crystal, symmetry, case, method, result, experiment
C14H15NO4, P-1, -, r2SCAN+rVV10, average volume of carbon atoms by Bader partitioning 8.3 Å^3; average volume of hydrogen atoms by Bader partitioning 5.8 Å^3; average volume of oxygen atoms by Bader partitioning 16.8 Å^3; average volume of nitrogen atoms by Bader partitioning 11.4 Å^3, -
strontium yttrium fluoride (SrY₂F₈), C2, "(001) surface plane, film thickness 5.1 Å", HSE12, surface ionization potential (IP) 10.18 eV, -
Sc₂CuAu intermetallic, P4/mmm, -, r2SCAN meta-GGA, intraband plasma frequency 5.17 eV; Fermi-surface rms average of v_F 5.32 ×10⁵ m/s; resistivity–mean free path product (ρλ) 10.2 ×10⁻¹⁶ Ω m²; lowest free-carrier plasma energy 4.99 eV; maximum plasma frequency 5.52 eV; resistivity × MFP along the best axis 9.19 ×10⁻¹⁶ Ω m², -
WSeTe/PtTe₂ vdW heterojunction, -, -, r2SCAN+rVV10 with HSE06 band edges, conduction band offset (WSeTe relative to PtTe₂) 0.645 eV, -
Ge₂TeS₂, Cc, -, r2SCAN and r2SCAN+rVV10, "refractive index n for polarisation along θ = 10° from z, φ = 0° from x 2.237; refractive index n for polarisation along θ = 80° from z, φ = 180° from x 2.509; refractive index for light polarized along the b axis 2.806", -
yttrium tin phosphide (Y₂SnP), R3̄m, -, r2SCAN+rVV10, 4d orbital population per Y atom (occupied states) 2.0; 5s orbital population per Sn atom (occupied states) 1.5; centre of gravity of the occupied Sn 5s states with respect to the Fermi energy -7.19 eV; 5p orbital population per Sn atom (occupied states) 2.9; centre of gravity of the occupied Sn 5p states with respect to the Fermi energy -1.79 eV; 3p orbital population per P atom (occupied states) 3.9, -
Ca₂LaSn intermetallic, P4/mmm, -, r2SCAN meta-GGA, D(E_F) 0.54 per eV per atom, -
rubidium cobalt platinum sulfide (Rb₂Co₂PtS₄), Fmmm, -, r2SCAN meta-GGA, electron band mass 1.60 m_e, -
Ba₂Ir₂In₃ intermetallic, C2/m, -, r2SCAN meta-GGA, electric field gradient (EFG) V_zz at barium nuclei -14.4 ×10²¹ V/m²; EFG asymmetry parameter η at the Ba site 0.43; magnitude of e²qQ/h at the Ba site 82.3 MHz; highest pure quadrupole resonance frequency of barium 42.4 MHz, -
MgHfIr₂ intermetallic, Fm3̄m, -, DFT (PBEsol), volume 15.7 A^3/atom, -
Lu3Cu4Si4, Immm, -, r2SCAN meta-GGA, shear modulus G 89.6 GPa; modulus of elasticity 216 GPa; Poisson's ratio (μ) 0.20; ρ_calc 8.51 g cm⁻³; bulk modulus under hydrostatic loading 122 GPa; universal anisotropy index A^U 0.08, -
Cu₂AlBSe₄, I4̄, holes, HSE06 + SOC, thermoelectric power at 300 K and a carrier density of 1e+18 cm⁻³ 471 μV/K; thermoelectric power at 300 K and a carrier density of 1e+19 cm⁻³ 282 μV/K; thermoelectric power at 300 K and a carrier density of 1e+20 cm⁻³ 140 μV/K; thermoelectric power at 300 K and a carrier density of 1e+21 cm⁻³ 63 μV/K, -
Y₃GeTe₂, C2/m, -, r2SCAN+rVV10, spectral extent of optical hyperbolicity 0.00 eV; average interband dielectric loss factor ε″ over the 800–2500 nm band 1.5, -
Ba₃Pt₂Au₄ intermetallic, C2/m, -, r2SCAN meta-GGA, electronic density of states N(E_F) with SO coupling 0.34 per eV per atom, -
zirconium rhodium silicide (Zr₄RhSi), P4/mcc, -, r2SCAN meta-GGA, electric field gradient (EFG) V_zz at zirconium nuclei -5.17 ×10²¹ V/m²; EFG asymmetry parameter η at the Zr site 0.84; magnitude of e²qQ/h at the Zr site 22.0 MHz; highest pure quadrupole resonance frequency of zirconium 5.97 MHz; electric field gradient (EFG) V_zz at rhodium nuclei -9.37 ×10²¹ V/m²; EFG asymmetry parameter η at the Rh site 0.00, -
terbium tungsten boride (TbWB₄), Pbam, for T = 300 K, r2SCAN meta-GGA, intragrain lattice thermal conductivity along a for a grain size of 100 nm 15 W/m·K; b-axis κ_ph within one 100 nm crystallite 11 W/m·K; intragrain lattice thermal conductivity along c for a grain size of 100 nm 14 W/m·K, -
K₄Na₂SbAs, P6̄m2, -, r2SCAN+rVV10, K root mean square displacement (1D RMSD) at 0 K 0.070 Å; Na root mean square displacement (1D RMSD) at 0 K 0.079 Å; Sb root mean square displacement (1D RMSD) at 0 K 0.045 Å; As root mean square displacement (1D RMSD) at 0 K 0.052 Å, -
magnesium iridium germanide (Mg₂Ir₂Ge), Immm, -, "r2SCAN, from the Fermi surface", mean plasma energy ħω_p 5.53 eV, -
hafnium nickel phosphide (HfNi₄P₂), P4₂/mnm, -, r2SCAN meta-GGA, sum of the elastic compliance constants s11 and s12 at 0 K 3.56 1/TPa; elastic compliance S13 at 0 K -1.80 1/TPa; elastic compliance S33 at 0 K 4.85 1/TPa, -
indium gallium phosphide (InGaP₂), P3m1, -, GLLB-SC, calculated minimum direct band gap 1.416 eV, "InGaP2 (alloy, F-43m): band gap 1.9 eV (295 K)"
NbP₂O₇, Pca2₁, -, r2SCAN meta-GGA, net magnetic moment μ 0.10 μB/atom, -
Pb3Sn2O7, R-3c, -, r2SCAN meta-GGA, electron band mass 1.15 m_e, -
Nb₄AlGeC₂, P6̄m2, -, r2SCAN meta-GGA, bare intraband plasma frequency ħω_p 4.10 eV; lowest unscreened intraband plasma energy over electric-field directions 1.85 eV; ħω of the lowest plasmon 20.94 eV; opaque-surface solar absorptance α_sol 45 %; luminous transmittance T_lum for a 10 nm thin film 26 %; spectral extent of optical hyperbolicity 0.00 eV, -
CaIr4Bi12, Im-3, -, r2SCAN+rVV10, Ca 3d projected DOS at the Fermi level (states/eV per Ca atom) 0.13; Ir 5d projected DOS at the Fermi level (states/eV per Ir atom) 0.34; Bi 6s projected DOS at the Fermi level (states/eV per Bi atom) 0.044; Bi 6p projected DOS at the Fermi level (states/eV per Bi atom) 0.17, -